Simulation summary

antiperovskite Ca3NBi (Pm-3m) was studied in vdW-DF-cx, where its energy of formation equals -1.3 eV/atom. Within r2SCAN, triclinic Li2TaSbO6 (P-1) is found to have an electronic permittivity by r2SCAN of 3.53. monoclinic Sr2FeN2 (C2/m) was studied in r2SCAN, where its density equals 4.70 g/cm³, its energy above competing phases equals 14 meV/atom and its cohesive energy equals 4.30 eV/atom. Within r2SCAN, triclinic PbSn(BF4)F3 (P1) is found to have a density of 4.94 g/cm³, an energy above competing phases of -11 meV/atom and a cohesive energy of 4.61 eV/atom. alpha-Sr2VO4 was studied in HSE06, where its calculated least direct gap equals 2.62 eV and its density equals 5.20 g/cm³. In experiments on Sr2VO4 (I4/mmm), the band gap is 0.2 eV (film, optical conductivity). Within PBEsol, trigonal CaBe2P2 (P-3m1) is found to have a lowest optical phonon at the zone centre (negative if imaginary) of 139.7 cm⁻¹, a mean lattice thermal conductivity at 300 K of 24.17 W/(m K), a lattice thermal conductivity across the c axis at 300 K of 27.89 W/(m K), a lattice thermal conductivity along the c axis at 300 K of 16.73 W/(m K) and a mean lattice thermal conductivity at 300 K with a single isotope of each element of 24.87 W/(m K). Rb2ZrAs2 (P-3m1) was studied in r2SCAN+rVV10, where its volume equals 36 Å³/atom. orthorhombic Lu4BiO4Br (Cmmm) was studied in r2SCAN, where its density equals 9.67 g/cm³, its energy above competing phases equals 15 meV/atom and its cohesive energy equals 6.27 eV/atom. Si, doped with 10^20.45 cm⁻³ Ga, grown at 1200 °C was studied in HSE (25% exact exchange in Si, 33% in Ge) defect energies with mass action, where its log10 of the holes per cm³ equals 20.45. Within r2SCAN, tetragonal CuGaSi2As4 (I-4) is found to have an electronic permittivity by r2SCAN of 13.49. cubic Ni6Ga2B (Fm-3m) was studied in PBE, where its density equals 8.33 g/cm³, its energy above competing phases equals 8 meV/atom, its cohesive energy equals 4.78 eV/atom and its states at Fermi level equals 0.58 per eV per atom. Within r2SCAN, cubic LiPtBi (F-43m) (wavelength: 450, thickness: 10) is found to have a chroma C* of 30, a share of sunlight that a flat surface absorbs of 32 %, a share of daylight that a film 10 nm thick passes of 56 % and a width of the hyperbolic range of photon energy of 0.00 eV. Within r2SCAN+rVV10, monoclinic Na2TiSe3 (C2/c) is found to have an energy of formation of -1.3 eV/atom. Within WC, hexagonal Ti2AlN (P6_3/mmc) (external pressure of 15 GPa) is found to have a density of states within about 0.2 eV of the Fermi level of 0.427 states/eV per atom. Within the RPA on formation and cohesion (on PBEsol's orbitals), orthorhombic YB2C (Pbam) is found to have a cohesive energy by the RPA of 6.13 eV per atom and a formation energy by the RPA of -0.63 eV per atom. Within HSE06, chalcopyrite silver aluminum selenide is found to have a calculated band gap of 2.3 eV. When it is measured, the band gap is 2.5 eV.